compound  space group  method  equilibrium volume at 300 K (r2SCAN + phonons) [A^3/atom]  observed
cubic NpS<sub>2</sub>  #225  r2SCAN, at 300 K with vibrations  23.06  -
tetragonal Cu<sub>2</sub>BaSeS  #129  r2SCAN, at 300 K with vibrations  20.77  -
rhombohedral BaHfB<sub>2</sub>O<sub>6</sub>  #148  r2SCAN, at 300 K with vibrations  13.13  BaHfB2O6 (R3c): volume 13.00 Å³/atom (295 K, diffraction)